Calculated properties

Formula & Space group & Case & measured & Theory & Remark & Cell volume per atom [Å³/atom] \\
\hline
Al$_{3}$NiPt$_{2}$ & Ibam, no. 72 & - & - & LAK & - & 17 \\
Co$_{3}$Zr$_{2}$Ge$_{4}$ & Cmce, no. 64 & - & - & r²SCAN & - & 14 \\
NiNa$_{2}$S$_{2}$ & Ibam, no. 72 & - & - & r²SCAN & not the ground state; doubtful & 20 \\
Mg$_{2}$BaN$_{2}$ & P$\bar{3}$m1, no. 164 & under 12 GPa & - & LAK & - & 14 \\
Sn7C3 & Cm & - & - & GGA-PBEsol & - & 24 \\
SmBiW2O9 & Pnma & - & volume 14.09 Å³/atom (293 K, diffraction) & GGA-PBEsol & - & 14 \\
DyNd$_{2}$Tl$_{3}$Se$_{6}$ & C2/m, no. 12 & - & - & r2SCAN+rVV10 & - & 30 \\
Cu$_{8}$Ge & I4/mmm, no. 139 & - & - & SevenNet-0 (machine-learned potential) & - & 12 \\
Ag$_{7}$SbSe$_{6}$ & R3, no. 146 & - & - & r²SCAN & - & 23 \\
Zn$_{6}$Pt$_{2}$Ir & C2/m, no. 12 & - & - & r²SCAN & - & 14 \\
PbCr & P2$_{1}$3, no. 198 & - & - & GGA-PBEsol & not the ground state & 20 \\
PoAlGaO$_{4}$ & I$\bar{4}$m2, no. 119 & - & - & r2SCAN+D4 & - & 19 \\
SnAl$_{4}$Ni$_{15}$ & P4/mmm, no. 123 & - & - & r²SCAN & - & 11 \\
Yb$_{4}$O$_{4}$Se$_{3}$ & C2/m, no. 12 & - & - & r²SCAN & - & 18 \\
Zn$_{5}$Pt$_{6}$Sc & Cmmm, no. 65 & - & - & r²SCAN & - & 15 \\
Pd$_{11}$NiLa$_{3}$Ca & Fmm2, no. 42 & - & - & r²SCAN & - & 18 \\